DFT results

- LiMoS₂ (space group P-1): r²SCAN average volume per atom 15.4 Å³ per atom [measured: volume 15.02 Å³/atom (diffraction)]
- Hf₂TiN (space group Immm): r2SCAN+rVV10 average volume per atom 16.1 Å³ per atom
- Hf₂GaN (space group P6₃/mmc): r²SCAN average volume per atom 15.4 Å³ per atom
- BaSrCaWO6 (space group F-43m): r²SCAN average volume per atom 14.5 Å³ per atom
- GeN₂Br₂ (space group C2/m): r2SCAN+rVV10 average volume per atom 26.3 Å³ per atom
- CaYAu₂Ge₂ (space group P-3m1): SG4 average volume per atom 20.8 Å³ per atom
- Au3PSe4 (space group Pmn21): PET-OMAD-S (machine-learned potential) average volume per atom 23.3 Å³ per atom
- VMn (space group Imma): PET-OMat-S (machine-learned potential) average volume per atom 11.9 Å³ per atom [measured: VMn (Pm-3m): volume 12.19 Å³/atom (diffraction)]
- Ti₂MnRh (space group P4/mmm): r²SCAN average volume per atom 13.8 Å³ per atom
- YSc3Al8 (space group R3m): r²SCAN average volume per atom 18.6 Å³ per atom
- AgCuZnSiS₄ (space group I-4): LDA average volume per atom 18.3 Å³ per atom
- AlB₂N₃ (space group Imm2), under 8 GPa: BEEF-vdW average volume per atom 7.2 Å³ per atom
- ZrGa2Si (space group P4/mmm): HSE06 average volume per atom 16.7 Å³ per atom
- Zn₂GeTe₄ (space group I-42m), +1.5% uniaxial deformation along [100]: r²SCAN average volume per atom 31.2 Å³ per atom
- KRuBi₂O₆ (space group R3): GAM (remark: doubtful) average volume per atom 16.4 Å³ per atom
- RbMnBr₂F (space group P4/mmm): r2SCAN+U+rVV10 average volume per atom 24.8 Å³ per atom
- Ti₂SbS (space group R3m): HSE12s+SOC average volume per atom 17.3 Å³ per atom
- TiTaRe2Mo2 (space group Pm), 2 + 2 superlattice: GGA-PBEsol average volume per atom 16.3 Å³ per atom
- Ti₃Zn₅ (space group Cmmm): r²SCAN average volume per atom 15.1 Å³ per atom
- D022 vanadium trialuminide: revPBE+D3 average volume per atom 13.9 Å³ per atom
- strontium aluminate (space group C2): MS-B86bl average volume per atom 14.3 Å³ per atom [measured: SrAl2O4 (P21): volume 13.71 Å³/atom (diffraction)]
- PrMgCo4 (space group F-43m): r²SCAN average volume per atom 15.1 Å³ per atom
- WNbSi₂P₂ (space group P4mm): GGA-PBEsol average volume per atom 14.4 Å³ per atom
- ScIn₂Se₄ (space group R-3m): rev-vdW-DF2 average volume per atom 27.7 Å³ per atom
- Be₃Zn₃TeSe₅ (space group Cm): r²SCAN average volume per atom 20.9 Å³ per atom
- U₂Ir₂Ga (space group P4/mbm): GGA-PBEsol average volume per atom 19.1 Å³ per atom
- CdAlGeAs₃ (space group Cc): r2SCAN+rVV10 average volume per atom 24.2 Å³ per atom
- Rb₂TbHoTe₄ (space group P2/m): r2SCAN+rVV10 average volume per atom 36.6 Å³ per atom
- Ta₂WTe₂Se₄ (space group P3m1): r2SCAN+rVV10 average volume per atom 24.1 Å³ per atom
- MgInBr₃ (space group P6₃/mmc): r2SCAN+rVV10 average volume per atom 29.1 Å³ per atom [measured: MgInBr3 (Pnma): volume 28.69 Å³/atom (diffraction)]
- La₁₂YSn₃ (space group P4/mmm): r²SCAN average volume per atom 33.3 Å³ per atom
- C₁₄H₈Br₂ (space group P2₁): r2SCAN+rVV10 average volume per atom 11.2 Å³ per atom [measured: volume 11.65 Å³/atom (223 K, diffraction)]